Calculated properties

When an arsenic vacancy defect (Vac_As) in zinc-blende gallium arsenide is calculated with r²SCAN with HSE06 band edges, the ZPL for capture of a valence-band hole (initial charge state 0) is 0.73 eV, the Franck-Condon shift d_FC for capture of a hole by a center of charge 0 is 0.56 eV, the mean phonon energy of the q → q + 1 hole-capture transition with q = 0 is 12 meV, the S (Huang–Rhys, lower bound) for h⁺ capture at q = 0 is 46.7 and the classical hole capture barrier (q = 0) is 0.01 eV.
When a neutral aluminum vacancy defect (Vac_Al) in cubic AlGa7P8 (#216) (Al-rich) is calculated with r²SCAN, the unrelaxed defect formation energy is 5.51 eV.
When the rhombohedral ZnPt2NiSc4(10-11) surface (#166) (Sc termination above Pt, Sc and Ni) is calculated with r²SCAN, the work function φ is 3.29 eV.
When tetragonal AuCo2Ti (#123) is calculated with r²SCAN+SOC, the m_L(Au) with spins along the c direction is -0.010 μ_B.
We ran r²SCAN on tetragonal Au4MgBa2Ge3 (#115) and found that its elastic tensor component C11 is 111 GPa, its elastic tensor component C12 is 36.6 GPa, its elastic tensor component C13 is 56.8 GPa, its elastic tensor component C33 is 90.7 GPa, its elastic tensor component C44 is 34.9 GPa and its elastic tensor component C66 is 19.7 GPa.
When CoIrAl2 (Fm-3m) is calculated with r²SCAN, the elastic tensor component C11 is 286 GPa, the elastic tensor component C12 is 161 GPa and the elastic tensor component C44 is 138 GPa.
When tetragonal Rh2ScSi3 (#139) is calculated with r²SCAN, the width of the hyperbolic region is 0.00 eV and the average interband ε₂ between 800 and 2500 nm is 37.
When a randomly substituted solid solution of CdGeP1.5As0.5 (#122) is calculated with r²SCAN+rVV10, the formation energy per atom is -0.15 eV per atom.
We ran r²SCAN on Cu2AlBSe4 (I-4) and found that its net spin moment is 0.00 Bohr magnetons per atom.
When tetragonal LaBaF5 (#123) is calculated with r²SCAN, the splitting of the top two valence bands is 0.02 eV.
When orthorhombic Nb2TaTi3GeSi2 (#46) is calculated with PBEsol, the formation energy per atom is -0.67 eV per atom.
When Janus SnSeS (P3m1) is calculated with r²SCAN+rVV10, the B/G is 1.62, the longitudinal wave speed c_L is 3.48 km/s, the transverse sound velocity is 2.02 km/s, the average speed of sound is 2.25 km/s, the Debye temperature is 230 K and the theoretical minimum κ_L is 0.49 W/m·K.
We ran r²SCAN+U shifted to the HSE06 gap on V(CO3)2 (I-42d) and found that its ordinary-ray index of refraction at a wavelength of 589 nm is 1.99 and its refractive index n_c at 589 nm is 2.19.
We ran r²SCAN on the interface between titanium monosulfide and 3C-SiC(110) and found that its interfacial energy γ is 2.73 J m⁻².
When Cr5O12 (Pbcn) is calculated with r²SCAN+U, the net spin moment is 0.00 Bohr magnetons per atom.
We ran r²SCAN on the trigonal Sc4C(10-12) surface (#164) (a half layer of C termination above Sc) and found that its surface relaxation Δz of the outer C atoms (relative to the slab center, outward positive) is -0.39 angstrom.
We ran r²SCAN on double perovskite WCdSr2O6 (#14) and found that its effective electron mass in the b direction is 1.4 m₀, its electron effective mass along a direction 14° from [001] is 2.0 m₀ and its electron mass in a direction 14° away from the perpendicular to the b–c plane is 5.3 m₀.
When KSrBe2(BO3)2F (P63/m) is calculated with r²SCAN, the highest phonon frequency ω_max is 1396 cm^-1, the frequency of the uppermost LO branch as q → 0 is 1396 cm^-1, the average phonon frequency is 522 cm^-1, the T_D derived from the average phonon frequency is 1002 K, the largest phonon band gap is 196 cm^-1 and the zero-point energy is 97.2 meV/atom.
When cubic Cs2LiYB6H24 (#202) is calculated with r²SCAN, the one-dimensional rms displacement of Cs atoms at 0 K is 0.057 angstrom, the one-dimensional rms displacement of Li atoms at 0 K is 0.147 angstrom, the one-dimensional rms displacement of Y atoms at 0 K is 0.045 angstrom, the one-dimensional rms displacement of B atoms at 0 K is 0.081 angstrom and the one-dimensional rms displacement of H atoms at 0 K is 0.154 angstrom.
When monoclinic BiZnSr2Sb (#11) is calculated with r²SCAN+rVV10, the D(E_F) is 0.037 per eV per atom.
When monoclinic BeZnTe2 (#8) is calculated with r²SCAN and r²SCAN+rVV10 (remark: signs depend on the cell's orientation), the electro-optic tensor element r51 is -0.73 pm/V, the electro-optic tensor element r62 is 0.65 pm/V, the electro-optic tensor element r21 is 0.64 pm/V and the electro-optic tensor element r13 is -0.60 pm/V.
We ran HSE06 on trigonal Nb2Ca4O9 (#165) and found that its calculated minimum direct band gap is 5.60 eV.
When monoclinic V2Hf2C3 (#12) is calculated with r²SCAN, the density of states at the Fermi level with spin-orbit coupling is 0.37 per eV per atom and the cohesive energy E_c including the spin-orbit interaction is 7.15 eV per atom.
We ran r²SCAN+rVV10 on 1L-GeS/molybdenum disilicide (110) (remark: the sheet didn't stay whole) and found that its work per unit area to rigidly separate the interface is 1.40 J m⁻², its interlayer distance is 2.49 angstrom, its work function Φ of the contact is 4.15 eV and its ΔE_vac on adding the sheet is 0.101 eV.
We ran r²SCAN on orthorhombic GaV3N (#63) and found that its maximum integrated spin magnetization within an atomic sphere is 0.51 μ_B.
When nitrogen at the tellurium position (N_Te) in monoclinic Zn3Te2Se (#9) (site 4a at 0.39 0.25 0.64) is calculated with r²SCAN+rVV10 with HSE06 band edges, the (0/1-) acceptor level above the valence band is 0.06 eV and the (0/1-) acceptor level below the conduction band is 2.17 eV.
When orthorhombic AgPd2As (#63) is calculated with r²SCAN, the elastic tensor component C11 is 119 GPa, the elastic tensor component C12 is 115 GPa, the elastic tensor component C13 is 119 GPa, the elastic tensor component C22 is 153 GPa, the elastic tensor component C23 is 110 GPa and the elastic tensor component C33 is 210 GPa.
We ran r²SCAN on ZnIn4 (I4/m) and found that its real part of the dielectric function at 633 nm is -45 and its Im(ε) at 633 nm is 15.
We ran r²SCAN on CaIrZnAl (Cmc21) and found that its volume per atom is 19.7 Å3/atom.
When Ruddlesden-Popper strontium orthotitanate (#139) is calculated with PET-OMAD-S (machine-learned potential), the lowest Γ-point phonon frequency excluding acoustic modes (imaginary reported as negative) is 115.1 cm^-1, the directionally averaged lattice thermal conductivity κ_L at 300 K is 5.165 W/m·K, the phonon thermal conductivity perpendicular to the c-axis at 300 K is 5.770 W/m·K, the c-axis lattice thermal conductivity at 300 K is 3.953 W/m·K and the lattice thermal conductivity (κ_xx + κ_yy + κ_zz)/3 at 300 K with one isotope per element is 5.180 W/m·K. In the lab, Sr2TiO4 (I4/mmm) shows a thermal conductivity of 2.9 W/(m K) (film, 200 nm, along c, 295 K, time-domain thermoreflectance).
We ran r²SCAN+U on Sr3Fe2Ge3O12 (Ia-3d) and found that its bulk elastic modulus is 136 GPa.
When monoclinic ZrGa2F6 (#12) is calculated with r²SCAN+rVV10, the electron effective mass along the a axis is 0.53 m₀, the effective electron mass in the b direction is 0.77 m₀ and the electron effective mass along c is 1.5 m₀.